{"formula": "Ga2HgS4 (CdGa2S4 type, I-4, 14 atoms per cell)", "source": "measured", "volume of the conventional unit cell": "310.9 Å³, or 22.21 Å³ per atom"}
{"formula": "Na6U2Mo4O21 (P-1, Z = 1, diffraction)", "source": "measured", "volume of the conventional unit cell": "472.8 Å³, or 14.33 Å³ per atom"}
{"formula": "C10H6Cl3NO2S (P-1, Z = 2, 299 K, diffraction)", "source": "measured", "volume of the conventional unit cell": "602.6 Å³, or 13.10 Å³ per atom"}
{"formula": "ZrAs (B1, Fm-3m, 8 atoms per cell)", "source": "measured", "volume of the conventional unit cell": "160.4 Å³, or 20.05 Å³ per atom"}
{"formula": "FeTe (NiAs type, P63/mmc, 4 atoms per cell)", "source": "measured", "volume of the conventional unit cell": "71.1 Å³, or 17.78 Å³ per atom"}
{"formula": "Ho (P63/mmc, 2 atoms per cell, 293 K)", "source": "measured", "volume of the conventional unit cell": "62.38 Å³, or 31.19 Å³ per atom"}
{"formula": "H7C6N2ClO2 (P-1, 36 atoms per cell, 170 K, diffraction)", "source": "measured", "volume of the conventional unit cell": "386 Å³, or 10.72 Å³ per atom"}
{"formula": "Ni2TaAl (Cu2MnAl type, Fm-3m, 16 atoms per cell)", "source": "measured", "volume of the conventional unit cell": "210.5 Å³, or 13.16 Å³ per atom"}
{"formula": "CrCdF6 (R-3, hexagonal axes, 24 atoms per cell, diffraction)", "source": "measured", "volume of the conventional unit cell": "322 Å³, or 13.42 Å³ per atom"}
{"formula": "Mg3P4H28N2O24 (P-1, 61 atoms per cell, diffraction)", "source": "measured", "volume of the conventional unit cell": "521.2 Å³, or 8.54 Å³ per atom"}
{"formula": "ZrPt3 (hexagonal, P63/mmc, 16 atoms per cell)", "source": "measured", "volume of the conventional unit cell": "254.6 Å³, or 15.91 Å³ per atom"}
{"formula": "Cd2Re2O7 (Fd-3m, 88 atoms per cell, diffraction)", "source": "measured", "volume of the conventional unit cell": "1067 Å³, or 12.13 Å³ per atom"}
{"formula": "C3H3ON (P21/c, 32 atoms per cell, 100 K, diffraction)", "source": "measured", "volume of the conventional unit cell": "287.4 Å³, or 8.98 Å³ per atom"}
{"formula": "TaAlO4 (C2/m, Z = 4, diffraction)", "source": "measured", "volume of the conventional unit cell": "281.5 Å³, or 11.73 Å³ per atom"}
{"formula": "Na2ZnSiO4 (Pc, Z = 2, diffraction)", "source": "measured", "volume of the conventional unit cell": "200.1 Å³, or 12.51 Å³ per atom"}
{"formula": "Eu3WO6Cl3 (P63/m, 26 atoms per cell, single crystal, single-crystal XRD)", "source": "measured", "volume of the conventional unit cell": "382.7 Å³, or 14.72 Å³ per atom"}
{"formula": "NiFe2O4 (spinel, Fd-3m, Z = 8, 298 K)", "source": "measured", "volume of the conventional unit cell": "580.1 Å³, or 10.36 Å³ per atom"}
{"formula": "MgAl2O4 (spinel, Fd-3m, 56 atoms per cell)", "source": "measured", "volume of the conventional unit cell": "528.7 Å³, or 9.44 Å³ per atom"}
{"formula": "CoMnSb (C1_b half-Heusler, F-43m, Z = 4, 298 K)", "source": "measured", "volume of the conventional unit cell": "200.5 Å³, or 16.71 Å³ per atom"}
{"formula": "SiP (Cmc21, Z = 24, single crystal, 293 K, single-crystal X-ray diffraction)", "source": "measured", "volume of the conventional unit cell": "990.7 Å³, or 20.64 Å³ per atom"}
{"formula": "ErTl3 (ordered Cu3Au type, Pm-3m, Z = 1)", "source": "measured", "volume of the conventional unit cell": "101.1 Å³, or 25.28 Å³ per atom"}
{"formula": "Ba9Nb2CN10O (P-1, 46 atoms per cell, diffraction)", "source": "measured", "volume of the conventional unit cell": "940.3 Å³, or 20.44 Å³ per atom"}
{"formula": "Y3Pt (Pnma, Z = 4, powder X-ray diffraction)", "source": "measured", "volume of the conventional unit cell": "439.2 Å³, or 27.45 Å³ per atom"}
{"formula": "ZrCr2 (C14, P63/mmc, Z = 4)", "source": "measured", "volume of the conventional unit cell": "186.5 Å³, or 15.54 Å³ per atom"}